Calculated properties

* CrTi2V3P6O24 (space group P1): HSE06 computed Eg 2.90 eV
* CrAgTe2(11-20) surface (space group R-3m), 3.9 Å thick film: PBEsol computed Eg 0.00 eV
* C21H14N2O3 (space group P21): HSE06 computed Eg 3.63 eV
* Hf4Sb5Te3 (space group Pmm2): r2SCAN computed Eg 0.00 eV
* Y3BiS6 (space group P21/m): HSE06 computed Eg 2.65 eV
* GaSc3SeTe5 (space group Pm): r²SCAN+rVV10 computed Eg 0.00 eV
* C5H4N2O5Pb (space group P2_1/c): r²SCAN+rVV10 computed Eg 3.03 eV
* SnHgAg2Te3S (space group Cm): HSE06 computed Eg 0.55 eV
* Sn2SrSe3 (space group Immm): LDA computed Eg 0.59 eV
* V3O8H (space group P2_1/m): r²SCAN+rVV10 computed Eg 2.23 eV
* Pd5Sc2Si3 (space group Cmc2_1): r2SCAN computed Eg 0.00 eV
* HgAuCsSe2 (space group Cmme): PBEsol computed Eg 1.08 eV
* SnTiTe2 (space group R-3m): HSE06 computed Eg 0.00 eV
* NpSe2Cl2 (space group C2/m): HSE06 computed Eg 1.29 eV
* Hg4SnS5 (space group P3m1): r2SCAN computed Eg 0.00 eV
* Cd2SrP2 (space group P-3m1): HSE06 computed Eg 1.48 eV [experiment: band gap 1.29 eV (a direct gap, at 298 K, by photoluminescence, on a powder)]
* In4LiY5 (space group P4/mmm), under 3 GPa: PBEsol computed Eg 0.00 eV
* Ga6Sr (space group P4/mmm): HSE06 computed Eg 0.00 eV
* In3LiCl6 (space group Fm-3m): HSE06 computed Eg 3.52 eV
* ordered Ga0.2Al0.8As (space group R3m): HSE06 computed Eg 1.92 eV
* C10H12ClCuNO4 (space group P-1): HSE06 computed Eg 4.15 eV
* Cu8Ni2IrRu (space group I4/mmm): HSE06 computed Eg 0.00 eV
* Ra3Zr2S7 (space group I4/mmm): HSE06 computed Eg 1.37 eV
* Sr2CaNbO6 (space group C2/m): HSE06 computed Eg 0.11 eV